Simulation summary

| crystal | symmetry | functional | incompressibility [GPa] | observed |
|---|---|---|---|---|
| Mg15In4Ga | #123 | r²SCAN | 45 | - |
| AlB2-type CrB2 | #191 | r²SCAN | 227 | bulk modulus = 230 GPa (powder, high-pressure X-ray diffraction) |